Formula	Symmetry	System	observed	Theory	Result
praseodymium cobalt aluminum oxide Pr2CoAlO6	No. 148	-	-	r2SCAN, Reuss's bound at 300 K	bulk modulus (Reuss bound) at 300 K calculated with r²SCAN 198.7 GPa
K2CdSiTe4	I-42m	-	-	HSE06 hybrid DFT	calculated bandgap 1.7 eV
rock-salt NTi	No. 225	uniaxial [111] strain of +1.6%	unstrained NTi (Fm-3m): volume 9.49 Å³/atom (diffraction)	MEAM (force field)	atomic volume 10 Å^3/atom
cesium lithium thallium chloride Cs2LiTl2Cl5	No. 119	-	-	r2SCAN+rVV10	net magnetic moment μ 0.0 Bohr magnetons per atom
HfAg2In	Fm-3m	-	-	DFT-LDA	lowest optical phonon frequency at Γ (imaginary shown as negative) 115.0 1/cm
sodium iridium oxide NaIrO3	No. 227	-	-	DFT (PBE)	volumetric mass density 6.70 g/cm³; energy relative to competing phases 15 meV per atom; energy of cohesion 4.61 eV atom⁻¹; D(E_F) 0.80 per eV per atom
cesium protactinium selenide CsPaSe3	No. 221	-	-	HSE06 hybrid DFT	calculated direct band gap 1.58 eV
ScCrF5	Pmma	-	-	r2SCAN+U+rVV10	net magnetic moment μ 0.0 Bohr magnetons per atom